| formula | symmetry | system | lab value | theory | remark | result |
|---|---|---|---|---|---|---|
| orthorhombic B4 Co2 Nb1 | Immm, #71 | - | - | PBEsol+DMFT at 600 K with a fixed double counting, paramagnetic | - | paramagnet's gap by DMFT 0.0 eV; mass enhancement by DMFT 1.27; electronic heat capacity coefficient γ by DMFT, per formula unit 6.0 mJ/(mol K²); largest instantaneous local moment along one axis by DMFT 1.67 μB; paramagnet's largest lasting local moment along one axis by DMFT 0.11 μB |
| orthorhombic Ba1 Cu1 Si3 Y1 | Fmmm, #69 | - | - | r2SCAN | - | electrons per atom (filled shells, Ba 5p) 6.0; band centre from the Fermi level (filled shells, Ba 5p) -13.29 eV; electrons per atom (filled shells, Y 4d) 2.1; band centre from the Fermi level (filled shells, Y 4d) -2.26 eV; electrons per atom (filled shells, Cu 3d) 9.7; band centre from the Fermi level (filled shells, Cu 3d) -3.52 eV |
| orthorhombic Co1 Ge2 Ir1 | Pmn2₁, #31 | - | - | HSE06 | doubtful: it relaxed to a cell whose proportions differ from the given one's by over 8% | calculated band gap 0.00 eV |
| monoclinic Al1 As1 Ga2 Se3 | Cm, #8 | (010) facet, 9.7-Å-thick slab | - | HSE12 | doubtful: the cell's symmetry or starting geometry may have kept it from a lower structure | calculated band gap 2.22 eV |
| tetragonal Ag1 As1 Ga2 S2 | I4̄m2, #119 | bands: hse06, direction: fastest, kelvin: 300, field: 100, length: 50 | - | ensemble Monte Carlo (on r2SCAN's valleys corrected by HSE06) | - | mean velocity of electrons over their first 50 nm at 100 kV/cm 3.21 10⁷ cm/s; electron mobility along the field by Monte Carlo 1200 cm²/(V s) |
| Ga4GeSe7 | Pc | - | - | r2SCAN+rVV10 | - | distance to the next valence band 0.00 eV |
| tetragonal Co1 Ni1 P1 | P4/nmm, #129 | - | - | HSE06 | - | density of states within about 0.2 eV of the Fermi level 0.175 states/eV per atom; shear modulus (Hill average) 88.98 GPa; Young's modulus (Hill average) 235.6 GPa; elastic constant C11 333.6 GPa; elastic constant C12 153.8 GPa; elastic constant C13 147.3 GPa |
| tetragonal Al1 Cd1 Mg6 | P4/mmm, #123 | - | - | HSE06 | - | calculated band gap 0.00 eV |
| Cu2P3O9 | Cmcm | - | - | r2SCAN | - | density 3.50 g/cm³ |
| monoclinic O8 P2 Sn1 Zr1 | C2/m, #12 | - | - | r2SCAN | - | volume 14.0 Å³ per atom |
| monoclinic La1 Mn1 O6 Sr1 Ta1 | Pc, #7 | T = 300 K | - | r2SCAN+U | - | lattice thermal conductivity within one 100 nm grain (a) 2.2 W/(m K); lattice thermal conductivity within one 100 nm grain (b) 1.9 W/(m K); lattice thermal conductivity within one 100 nm grain (c) 2.2 W/(m K) |
| thortveitite (Sc2Si2O7) | C2/m | - | a = 6.503, b = 8.498, c = 4.682 Å (structure refinement, on the paper's own axes), density 3.39 g/cm³ | r2SCAN | - | lattice constant a 6.524 Å; lattice constant b 8.520 Å; lattice constant c 4.694 Å; density 3.368 g/cm³; mean distance to the nearest neighbour 1.710 Å; β of the conventional cell 102.7 ° |
| monoclinic C3 Cl5 Y6 | C2/m, #12 | - | - | r2SCAN | - | resistivity times mean free path along worst axis 499 ×10⁻¹⁶ Ω m² |
| alpha-GeSe | Pnma | Li on Ge's site, in the growth that favours it most | - | r2SCAN+rVV10 with HSE06 band edges | - | formation energy with Fermi level at valence band top (charge 0) 0.90 eV; formation energy with Fermi level at valence band top (charge -1) 0.95 eV |
| cubic Na1 Pr1 Te2 | Fd3̄m, #227 | vacancy on the praseodymium sublattice (V(Pr)) | - | r2SCAN+rVV10 with HSE06 band edges | further charges may be stable | emission width at 300 K (electron capture at charge -2) 0.32 eV |
| cubic Br6 Fe1 Na1 Rb2 | Fm3̄m, #225 | at the lattice parameters of Cs₂NaFeBr₆ | - | HSE06 | doubtful: the result may have an error that comes from the set-up or the analysis | mean electron effective mass 0.83 electron masses |
| rhombohedral In1 La3 Rh8 | R3m, #160 | - | - | r2SCAN | - | states at the Fermi level 0.95 per eV per atom |
| tetragonal Br2 Cl4 Fr2 Po1 | I4/mmm, #139 | (101) facet, 12.4-Å-thick slab | - | PBEsol | - | surface electron affinity 3.44 eV |
| cubic Cr4 Ge1 Te8 | F4̄3m, #216 | T = 600 K | - | r2SCAN+rVV10 | - | median free path (heat carriers) 35 nm; median speed (heat carriers) 1.6 km/s; median lifetime (heat carriers) 20 ps |
| monoclinic Li2 Mn1 Se4 V1 | P2/m, #10 | - | - | r2SCAN | - | site moments (Mn) 3.98 μB; site moments (V) 1.87 μB |
| amorphous Si75B25 oxide | - | - | - | r2SCAN+rVV10 | a learned potential made the glass | density 2.145 g/cm³; Young's modulus 52.916 GPa; mean coordination of the cations 3.745; mean bond length 1.570 Å; formation energy -2.860 eV/atom |
| cubic ordered Mg₀.₅Zn₀.₅Ni₃N | Fm3̄m, #225 | - | - | r2SCAN | - | density 7.39 g/cm³; energy above competing phases 60 meV/atom; cohesive energy 4.23 eV/atom; states at Fermi level 0.52 per eV per atom |
| tetragonal Cu5 La1 Y4 | P4/mmm, #123 | - | - | r2SCAN | - | colour CIELAB (L*) 70; colour CIELAB (a*) 7; colour CIELAB (b*) 1; colour CIELAB (C*) 7 |
| monoclinic C₁₁H₁₀O₃ | P2₁, #4 | fluorine incorporated on the oxygen sublattice (F(O)), crystallographic site 2a located at 0.13, 0.5, 0.02 | - | DD-RSH-CAM | - | transition level above valence band (+1/0) 1.07 eV; transition level below conduction band (+1/0) 2.83 eV; transition level above valence band (0/-1) 3.71 eV; transition level below conduction band (0/-1) 0.19 eV |